Simulation summary

1. InTe in R-3m: r²SCAN+rVV10 heat capacity at 50 K and constant volume 26.0 J/(mol K), heat capacity at 100 K and constant volume 40.0 J/(mol K), heat capacity at 200 K and constant volume 47.0 J/(mol K), heat capacity at 298 K and constant volume 48.6 J/(mol K), heat capacity at 600 K and constant volume 49.6 J/(mol K), heat capacity at 1000 K and constant volume 49.8 J/(mol K) [experiment: InTe (I4/mcm): heat capacity = 50.68 J/(mol K) (298.15 K, adiabatic calorimetry)]